orthorhombic InVO4 by G0W0@r2SCAN -> lowest direct r2SCAN+G0W0 bandgap 5.37 eV, ΔE_g (direct minus fundamental, G0W0 from r²SCAN) 0.00 eV
orthorhombic SmFeC2 (Amm2) by r2SCAN -> net magnetic moment excluding 4f moments 0.00 μB per formula unit
tetragonal CaAu2GaSn (P4/nmm), tin-119 Mössbauer spectra by r2SCAN -> isomer shift (IS) at the Sn site relative to CaSnO3 or SnO2 2.18 mm/s, Sn quadrupole splitting 0.80 mm/s, principal component of the electric field gradient at the tin site -9.69 ×10²¹ V/m², asymmetry parameter of the electric field gradient at Sn 0.00
monoclinic MnPd4Pt (P2/m) by r2SCAN -> logarithmic volume derivative of the magnetic moment 0.34, bulk modulus 181 GPa
barium monosilicide contact on O-terminated diamond (100) by r2SCAN -> interfacial energy γ -4.02 J/m^2
tetragonal CuInTe2 (I-42d), conduction-band electrons by HSE06 + spin-orbit coupling -> maximum power factor per unit relaxation time (PF/τ) for Seebeck magnitudes ≥ 100 μV/K at 300 K 1.1 ×10¹⁰ W/(m K² s), maximum power factor per unit relaxation time (PF/τ) for Seebeck magnitudes ≥ 100 μV/K at 600 K 21 ×10¹⁰ W/(m K² s)
L12 TaRh3, uniaxial strain ∥ [001]: -1.2% by r2SCAN -> average volume per atom 14 Å3/atom [lab value: unstrained TaRh3 (Pm-3m): volume 14.38 Å³/atom (diffraction)]
rhombohedral NaAlNb(PO4)3 (R3c) by r2SCAN -> energy above the convex hull 0.0 meV per atom, cohesion energy 5.77 eV atom⁻¹, D_calc 3.12 g/cm³